compound, source, volume of the unit cell
"Pr2Zr2O7 (pyrochlore, Fd-3m, Z = 8)", experimental, "1225 Å³, or 13.92 Å³ per atom"
"DyPo (Fm-3m, 8 atoms per cell, X-ray diffraction)", experimental, "239.9 Å³, or 29.99 Å³ per atom"
"SmTlPd (P-62m, Z = 3, diffraction)", experimental, "201.8 Å³, or 22.42 Å³ per atom"
"H7C5O2 (Pbcn, Z = 8, 298 K, diffraction)", experimental, "1009 Å³, or 9.01 Å³ per atom"